Simulation summary

Calculations on Na4P2O7 in P212121 with PET-MAD, harmonic, at constant volume, on a structure that the potential relaxed and DFT didn't yield a harmonic heat capacity at 298 K by a learned potential of 233 J/(mol K). Experimentally, it has a heat capacity of 60.7 cal/(mol K) (290 to 371 K).

With r2SCAN, quasi-harmonic to first order, at constant pressure, with the electrons' part, if any, we obtain for hexagonal MoP a heat capacity at constant pressure at 300 K (r2SCAN) of 43.0 J/(mol K).

Calculations on KTaTe2 in R3m, No. 160 (element: Te) with r2SCAN+rVV10, harmonic yield an upper-to-lower edge frequency ratio of the lowest phonon band gap (r2SCAN, 1 if no gap) of 1, a zero-point vibrational energy (ZPVE) from the r2SCAN meta-GGA of 24.1 meV atom⁻¹, a S_vib(298 K, r2SCAN) of 157.2 J/(mol K), a Te phonon band center from r2SCAN of 132 1/cm, a mean force constant of Te (r2SCAN) of 148 N/m and a 1D u_rms(Te) at 0 K (r2SCAN) of 0.0353 Å.

With r2SCAN, harmonic, we obtain for BeGeF6 in R-3 an upper-to-lower edge frequency ratio of the lowest phonon band gap (r2SCAN, 1 if no gap) of 1, a zero-point vibrational energy (ZPVE) from the r2SCAN meta-GGA of 66.9 meV atom⁻¹ and a S_vib(298 K, r2SCAN) of 141.6 J/(mol K).

With PET-OMAD-S (machine-learned potential), we obtain for D022 TiAl3 in I4/mmm, No. 139 (at p = 1.5 GPa) a wavenumber of the lowest-lying optical phonon at the Brillouin zone centre (negative if imaginary) of 205.3 1/cm, an average linear CTE at 300 K of 12.18 ppm/°C, a CTE perpendicular to c at 300 K of 11.47 ppm/°C, a linear thermal expansivity along c at 300 K of 13.60 ppm/°C, an average Grüneisen parameter at 300 K of 1.656 and a Cp(300 K) of 89.24 J/(mol K). Measurements on TiAl3 (I4/mmm) at ambient pressure find a linear thermal expansion coefficient of 13.5 10⁻⁶/K. Measurements on TiAl3 (I4/mmm) at ambient pressure find a linear thermal expansion coefficient of 10.65 10⁻⁶/K (293 to 1143 K) and a heat capacity of 90.48 J/(mol K) (powder, 298.15 K, adiabatic calorimetry).

With self-consistent phonons (a learned potential corrected by r2SCAN, on DFT's structure as the potential relaxed it when warm), we obtain for Ba4BN3H2 in R-3m (temperature: 300) a SCPH vibrational entropy S_vib at 300 K (r2SCAN-corrected potential) of 287 J/(mol K) and a SCPH stabilisation temperature with a machine-learned force field corrected to the r2SCAN level of 0.0 K.

With PET-OMAD, quasi-harmonic to first order, at constant pressure, on a structure that the potential relaxed and DFT didn't, we obtain for LiMg in Pm-3m, No. 221 a molar heat capacity Cp at 300 K using a machine-learning force field of 47.0 J/(mol K).

Calculations on V3Mn2Ni in Cmcm (element: Ni) with a learned potential, harmonic, at constant volume, on a structure that the potential relaxed and DFT didn't yield a harmonic heat capacity at 298 K by a learned potential of 135.6 J/(mol K).

With a learned potential, quasi-harmonic to first order, at constant pressure, on a structure that the potential relaxed and DFT didn't, we obtain for Zr5CdBi3 in P63/mcm a molar heat capacity Cp at 300 K using a machine-learning force field of 219.6 J/(mol K).

With PBEsol+DMFT at 600 K, we obtain for NiCoO4 in P2/m, No. 10 (double counting: following, kelvin: 600) a percentage of magnetic-ion-derived states at the poorer edge of the DMFT gap Eg, reported as 0 if Eg is zero or set by a wide band of 0.0 % and an electronic heat capacity coefficient by DMFT of 43.2 mJ/(mol K²).

Calculations on GaAlSnSb2 in Pnma, No. 62 (temperature: 300) with PET-MAD, anharmonic (SCPH), at 300 K, on a structure that the potential relaxed and DFT didn't yield a MLIP-based SCPH volume V at T = 300 K of 30.60 Å^3/atom and a S_vib (300 K, SCPH, MLIP) of 186.5 J/(mol K).

Calculations on ordered K0.5Na0.5Cl in Imma, No. 74 (element: Na) with a learned potential, harmonic, on a structure that the potential relaxed and DFT didn't yield an upper edge divided by lower edge of the lowest-frequency gap in the phonon spectrum computed with a machine-learning force field (1 without a gap) of 1, a zero-point energy from a machine-learned potential of 23.9 meV atom⁻¹, a harmonic lattice entropy at 298 K from ML force field phonons of 79.2 J/(mol K), a MLIP-predicted mean sodium phonon frequency of 122 1/cm and a 1D u_rms (Na, 298 K, ML potential) of 0.180 Å.

With PET-OMAD-S (machine-learned potential), we obtain for CdCN2 in R-3m, No. 166 an entropy at 298.15 K of 87.44 J/(mol K).

With PET-OMAD, harmonic (on a structure that the potential relaxed and DFT didn't), we obtain for RbBaAs in F-43m, No. 216 (element: Ba) an upper edge divided by lower edge of the lowest-frequency gap in the phonon spectrum computed with a machine-learning force field (1 without a gap) of 1.09, a zero-point energy from a machine-learned potential of 15.0 meV atom⁻¹, a harmonic lattice entropy at 298 K from ML force field phonons of 153.3 J/(mol K), a harmonic heat capacity at 298 K by a learned potential of 73.8 J/(mol K), a MLIP-predicted mean barium phonon frequency of 60 1/cm and a 1D u_rms (Ba, 298 K, ML potential) of 0.162 Å.

With PET-OMAD-S (machine-learned potential), we obtain for ZnTe in F-43m (at 4.5 GPa) an average linear CTE at 300 K of 3.251 ppm/°C, an average Grüneisen parameter at 300 K of 0.451, a Cp(300 K) of 47.60 J/(mol K) and an entropy at 298.15 K of 79.26 J/(mol K). As measured, ZnTe (F-43m) at ambient pressure has a standard entropy of 81.94 J/(mol K) (298.15 K, adiabatic calorimetry). As measured, ZnTe (sphalerite, F-43m) at ambient pressure has a heat capacity of 51 J/(mol K) (298 K). As measured, ZnTe (zincblende, F-43m) at ambient pressure has a linear thermal expansion coefficient of 8.4 10⁻⁶/K (300 K) and a Grüneisen parameter of 0.07 (low-temperature limit, from thermal expansion).

With r2SCAN, harmonic, we obtain for Pt2Al3 in P-3m1, No. 164 an upper-to-lower edge frequency ratio of the lowest phonon band gap (r2SCAN, 1 if no gap) of 1.06, a zero-point vibrational energy (ZPVE) from the r2SCAN meta-GGA of 39.4 meV atom⁻¹ and a S_vib(298 K, r2SCAN) of 145.0 J/(mol K).

With PBEsol, we obtain for hcp Hf in P63/mmc a wavenumber of the lowest-lying optical phonon at the Brillouin zone centre (negative if imaginary) of 79.79 1/cm, an average linear CTE at 300 K of 6.389 ppm/°C, an average Grüneisen parameter at 300 K of 1.145, a Cp(300 K) of 25.18 J/(mol K) and an entropy at 298.15 K of 44.94 J/(mol K). When Hf (P63/mmc) is measured, the linear thermal expansion coefficient is 6.1 10⁻⁶/K (293 to 1273 K, random polycrystalline orientation), the Grüneisen parameter is 1, the heat capacity is 26.1 J/(mol K) (hcp, 293 K) and the standard entropy is 43.6 J/(mol K) (α hexagonal).

With harmonic phonons (PBEsol, with r2SCAN's Born charges), we obtain for CsK2Zn3As3 in P6_3/mcm, No. 193 (element: K) an ω_upper/ω_lower for the first phonon band gap (PBEsol, 1 if none) of 1.05, a phonon zero-point energy (ZPE) with the PBEsol functional of 22.8 meV atom⁻¹, a vibrational entropy at 298 K (PBEsol) of 378.0 J/(mol K), a constant-volume heat capacity at 298 K (PBEsol, harmonic approximation) of 216.0 J/(mol K), a K-projected mean phonon frequency from PBEsol of 95 1/cm and a mean force constant of K (PBEsol) of 21 N/m.

Calculations on face-centered cubic Pb with PBEsol yield an average linear CTE at 300 K of 23.66 ppm/°C, an average Grüneisen parameter at 300 K of 2.388, a Cp(300 K) of 26.46 J/(mol K) and an entropy at 298.15 K of 62.20 J/(mol K). Measurements on it find a linear thermal expansion coefficient of 29.3 10⁻⁶/K (fcc, 293 K), a Grüneisen parameter of 2.77 (293 K), a heat capacity of 26.7 J/(mol K) and a standard entropy of 64.81 J/(mol K) (298.15 K).

Calculations on rock-salt ScSb in Fm-3m, No. 225 with PBEsol yield an average linear CTE at 300 K of 11.53 ppm/°C, an average Grüneisen parameter at 300 K of 1.550, a Cp(300 K) of 48.46 J/(mol K) and an entropy at 298.15 K of 69.98 J/(mol K).

With PET-OMAD-S (machine-learned potential), we obtain for B2 CsCl (at p = 4.5 GPa) an average linear CTE at 300 K of 21.69 ppm/°C, an average Grüneisen parameter at 300 K of 1.834, a Cp(300 K) of 50.28 J/(mol K) and an entropy at 298.15 K of 86.66 J/(mol K). When CsCl (Pm-3m) at ambient pressure is measured, the linear thermal expansion coefficient is 50 10⁻⁶/K (298 K) and the Grüneisen parameter is 2.04. When CsCl (bcc, Pm-3m) at ambient pressure is measured, the heat capacity is 52.5 J/(mol K) (298 K). When CsCl (cubic, Pm-3m) at ambient pressure is measured, the standard entropy is 101.2 J/(mol K) (298 K).

Calculations on HoCd in Pm-3m, No. 221 with PBEsol, quasi-harmonic to first order, at constant pressure yield a PBEsol specific heat at constant pressure at 300 K of 51.4 J/(mol K).

Calculations on chalcopyrite AgGaTe2 with PBEsol yield a wavenumber of the lowest-lying optical phonon at the Brillouin zone centre (negative if imaginary) of 31.62 1/cm, an average linear CTE at 300 K of 6.672 ppm/°C, an average Grüneisen parameter at 300 K of 0.732, a Cp(300 K) of 97.00 J/(mol K) and an entropy at 298.15 K of 177.36 J/(mol K). In experiments on it, the linear thermal expansion coefficient is 4.2 10⁻⁶/K and the standard entropy is 186.8 J/(mol K) (298 K, EMF).

With PET-OMAD-S (machine-learned potential), we obtain for wurtzite BP (at p = 4 GPa) an entropy at 298.15 K of 21.16 J/(mol K). As measured, BP (cubic, F-43m) at ambient pressure has a standard entropy of 6.4 cal/(mol K) (298 K).

Calculations on Na4BaO3 in I-4m2, No. 119 with PBEsol, harmonic yield an ω_upper/ω_lower for the first phonon band gap (PBEsol, 1 if none) of 1, a phonon zero-point energy (ZPE) with the PBEsol functional of 41.1 meV atom⁻¹, a vibrational entropy at 298 K (PBEsol) of 225.6 J/(mol K) and a constant-volume heat capacity at 298 K (PBEsol, harmonic approximation) of 179.2 J/(mol K).

With PBEsol, we obtain for chalcopyrite ZnGeAs2 a wavenumber of the lowest-lying optical phonon at the Brillouin zone centre (negative if imaginary) of 66.43 1/cm, an average linear CTE at 300 K of 6.133 ppm/°C, an average Grüneisen parameter at 300 K of 0.728, a Cp(300 K) of 93.60 J/(mol K) and an entropy at 298.15 K of 135.68 J/(mol K). Experimentally, it has a standard entropy of 150.7 J/(mol K).

With PBEsol, harmonic, we obtain for Ba2SrAg3Sb3 in P6_322, No. 182 (element: Sr) an ω_upper/ω_lower for the first phonon band gap (PBEsol, 1 if none) of 1.08, a phonon zero-point energy (ZPE) with the PBEsol functional of 17.3 meV atom⁻¹, a vibrational entropy at 298 K (PBEsol) of 425.7 J/(mol K), a constant-volume heat capacity at 298 K (PBEsol, harmonic approximation) of 220.5 J/(mol K), a Sr-projected mean phonon frequency from PBEsol of 86 1/cm and a PBEsol rms displacement of Sr along one axis at 298 K of 0.118 Å.

With PET-OMAD-S (machine-learned potential), we obtain for ordered BeSe0.5S0.5 in P-4m2, No. 115 an average linear CTE at 300 K of 6.765 ppm/°C, an average Grüneisen parameter at 300 K of 0.834, a Cp(300 K) of 38.22 J/(mol K) and an entropy at 298.15 K of 37.28 J/(mol K).

With PBEsol, we obtain for SrMg2Sb2 in C2/m, No. 12 an average linear CTE at 300 K of 13.57 ppm/°C, an average Grüneisen parameter at 300 K of 1.244, a Cp(300 K) of 120.65 J/(mol K) and an entropy at 298.15 K of 189.15 J/(mol K).

With PBEsol, harmonic, we obtain for Co2P in Fm-3m, No. 225 an ω_upper/ω_lower for the first phonon band gap (PBEsol, 1 if none) of 1.3, a phonon zero-point energy (ZPE) with the PBEsol functional of 53.9 meV atom⁻¹ and a vibrational entropy at 298 K (PBEsol) of 61.8 J/(mol K). As measured, Co2P (rhomb, Pnma) has a standard entropy of 77.4 J/(mol K) (298 K).

With a learned potential, quasi-harmonic to first order, at constant pressure, on a structure that the potential relaxed and DFT didn't, we obtain for Ir5Zn2B2As in P4/mbm, No. 127 a molar heat capacity Cp at 300 K using a machine-learning force field of 226 J/(mol K).

Calculations on HgPb3F8 in Pm-3m, No. 221 with PBEsol yield an average linear CTE at 300 K of 25.61 ppm/°C, an average Grüneisen parameter at 300 K of 2.667, a Cp(300 K) of 299.2 J/(mol K) and an entropy at 298.15 K of 433.1 J/(mol K).